First-principles data

[PBEsol+DMFT] TaNbW₂C₃ [R3m]: electronic heat capacity coefficient γ = 7.448 mJ/(mol K²)
[PBEsol+DMFT] NbWV₂S₅Te₃ [Pm]: electronic heat capacity coefficient γ = 43.44 mJ/(mol K²)
[PBEsol+DMFT] Pd₃Se [Cmcm]: electronic heat capacity coefficient γ = 2.624 mJ/(mol K²)
[PBEsol+DMFT] L12 TiPt₃ [Pm-3m], +1% uniaxial strain along [111]: electronic heat capacity coefficient γ = 3.132 mJ/(mol K²)
[PBEsol+DMFT] Mg₃HfTi₂Ag₆ [Cmmm], +2% uniaxial strain along [100], other dimensions held: electronic heat capacity coefficient γ = 42.46 mJ/(mol K²)
[PBEsol+DMFT] Nb₃MoNi₂Cu₂ [P4mm]: electronic heat capacity coefficient γ = 23.416 mJ/(mol K²)
[PBEsol+DMFT] La3FeIn [Pm-3m]: electronic heat capacity coefficient γ = 16.620 mJ/(mol K²)
[PBEsol+DMFT] LaFeSn₂ [Cmcm]: electronic heat capacity coefficient γ = 62.84 mJ/(mol K²)
[PBEsol+DMFT] B19 TiAu [Pmma], +1.5% uniaxial strain along [010]: electronic heat capacity coefficient γ = 15.714 mJ/(mol K²)
[PBEsol+DMFT] Nb₂Pt₃Zn [P4/mmm]: electronic heat capacity coefficient γ = 7.290 mJ/(mol K²)
[PBEsol+DMFT] HfCo₂Cu [P4/mmm]: electronic heat capacity coefficient γ = 30.848 mJ/(mol K²)
[PBEsol+DMFT] ZrNi₂Cd₅ [I4/mmm]: electronic heat capacity coefficient γ = 10.944 mJ/(mol K²)
[PBEsol+DMFT] Ti₂Co [I4/mmm]: electronic heat capacity coefficient γ = 10.080 mJ/(mol K²) [lab value: Ti2Co (Fd-3m): Sommerfeld coefficient = 5.85 mJ/(mol K²) (by heat capacity, on a single crystal)]
[PBEsol+DMFT] α-RuI₃ [R-3], atomically thin sheet, 1 layer: electronic heat capacity coefficient γ = 31.048 mJ/(mol K²)
[PBEsol+DMFT] Nd₂Co₂Al [Immm], at 20 GPa: electronic heat capacity coefficient γ = 12.270 mJ/(mol K²)
[PBEsol+DMFT] HfZrNb₂Ga₂ [P4/mmm]: electronic heat capacity coefficient γ = 12.786 mJ/(mol K²)
[PBEsol+DMFT] (110)-oriented ScCo surface [Pm-3m], 10.9 Å film: electronic heat capacity coefficient γ = 7.698 mJ/(mol K²)
[PBEsol+DMFT] CrAl [I4₁/amd]: electronic heat capacity coefficient γ = 27.24 mJ/(mol K²)
[PBEsol+DMFT] Cr₈BC₃ [C2]: electronic heat capacity coefficient γ = 27.70 mJ/(mol K²)
[PBEsol+DMFT] Nb₅V [C2/m]: electronic heat capacity coefficient γ = 25.914 mJ/(mol K²)
[PBEsol+DMFT] WFeIr₂ [P4/mmm], on the lattice of NbFeIr2: electronic heat capacity coefficient γ = 8.784 mJ/(mol K²)
[PBEsol+DMFT] IrPd₂ [I4/mmm]: electronic heat capacity coefficient γ = 11.259 mJ/(mol K²)
[PBEsol+DMFT] Sc3Ag3VSe8 [R-3m]: electronic heat capacity coefficient γ = 65.92 mJ/(mol K²)
[PBEsol+DMFT] W₃Co₄Ag [P3m1]: electronic heat capacity coefficient γ = 66.560 mJ/(mol K²)
[PBEsol+DMFT] La2PdZnAs2O2 [P-4m2], +1.6% uniaxial strain along [100], other dimensions held: electronic heat capacity coefficient γ = 9.992 mJ/(mol K²)
[PBEsol+DMFT] AlB2-type VB₂ [P6/mmm], +1.5% shear strain between [0001] and [1-100]: electronic heat capacity coefficient γ = 3.555 mJ/(mol K²) [lab value: unstrained VB2 (P6/mmm): Sommerfeld coefficient = 4.83 mJ/(mol K²)]
[PBEsol+DMFT] Fe₂GaC [P-6m2]: electronic heat capacity coefficient γ = 30.372 mJ/(mol K²)
[PBEsol+DMFT] Au₃NiIn₂ [P3m1]: electronic heat capacity coefficient γ = 7.386 mJ/(mol K²)
[PBEsol+DMFT] MnGaSi [I4/mmm], +2% biaxial strain in the (001) plane: electronic heat capacity coefficient γ = 5.106 mJ/(mol K²)
[PBEsol+DMFT] WC-type RuB, -1.6% uniaxial strain along [11-20]: electronic heat capacity coefficient γ = 1.358 mJ/(mol K²)
[PBEsol+DMFT] Ta6NiPt [Pm-3]: electronic heat capacity coefficient γ = 15.088 mJ/(mol K²)
[PBEsol+DMFT] HfRuRhIn [P4₂/mmc]: electronic heat capacity coefficient γ = 2.228 mJ/(mol K²)